{"compound": "HfB2O5", "space_group": "No. 14", "method": "BLYP", "volume per atom [Å³ per atom]": 8.9}
{"compound": "Ca4MgIn", "space_group": "No. 12", "method": "r2SCAN", "magnitude of the In quadrupole coupling constant [MHz]": 93.5, "max. NQR freq. (In) [MHz]": 15.1}
{"compound": "YInSn2Br8", "space_group": "No. 10", "method": "r2SCAN+rVV10", "energy above the ground-state hull [meV atom⁻¹]": 66, "crystal binding energy relative to isolated atoms [eV atom⁻¹]": 3.34, "density [g cm⁻³]": 4.27, "formation energy with SOC [eV atom⁻¹]": -1.181}
{"compound": "BaIn6Si2", "space_group": "P4/mmm", "method": "PBEsol", "heat of formation [eV atom⁻¹]": -0.10}
{"compound": "CuPSe4", "space_group": "C2/c", "method": "r2SCAN+SOC", "remark": "The undoped crystal's own electrons and holes change the coefficient by 10 μV/K or more up to 10¹⁸ per cm³ at 600 K and up to 10²⁰ at 900 K, and the second set's often at heavier doping and lower temperature too. Those values, of which some even have their sign reversed, hang on the gap, and on giving electrons and holes the same relaxation time. r2SCAN usually makes a gap too narrow. HSE06 gives these bands a gap of 1.24 eV", "Seebeck coefficient S of the undoped material at 600 K [μV K⁻¹]": -337, "Seebeck coefficient S of the undoped material at 900 K [μV K⁻¹]": -254}
{"compound": "Cs2ZnFe3F12", "space_group": "C2/m", "method": "r2SCAN+U", "VB effective density of states at 300 K [cm⁻³]": 1.2e+21, "spacing between the uppermost valence band and the next one of like spin [eV]": 2.70, "absolute VBM↑–VBM↓ separation [eV]": 1.63}
{"compound": "ordered Cs0.5Li0.5CuCl2", "space_group": "No. 23", "method": "r2SCAN+rVV10", "average electron effective mass [m_e]": 0.63}
{"compound": "Lu2NiO4", "space_group": "No. 69", "method": "HSE06", "net magnetic moment μ [μB per atom]": 0.00}
{"compound": "YScS", "space_group": "No. 156", "method": "r2SCAN", "volume per atom [Å³ per atom]": 23.4}
{"compound": "AcSCl", "space_group": "No. 14", "method": "r2SCAN+rVV10", "Bader volume averaged over Ac sites [Å^3]": 24.8, "Bader volume averaged over S sites [Å^3]": 33.8, "Bader volume averaged over Cl sites [Å^3]": 34.4}
{"compound": "InCrO3", "space_group": "No. 148", "expt.": "InCrO3 (Pnma): ordered moment = 2.5 μB (for Cr, 1.5 K, neutron powder diffraction)", "method": "r2SCAN", "site magnetic moment (max.) [μ_B]": 2.44, "saturation magnetisation μ_0M_s [T]": 0.00, "energy of the lowest non-ferromagnetic order relative to the ferromagnetic state [meV per magnetic atom]": -2}
{"compound": "Ca2Ag5Zn2Al", "space_group": "No. 127", "method": "r2SCAN", "electric field gradient Vzz at Ca [×10²¹ V/m²]": -1.59, "quadrupole asymmetry parameter for calcium": 0.17, "magnitude of the Ca quadrupole coupling constant [MHz]": 1.57, "max. NQR freq. (Ca) [MHz]": 0.336, "electric field gradient Vzz at Zn [×10²¹ V/m²]": -1.67, "quadrupole asymmetry parameter for zinc": 0.80}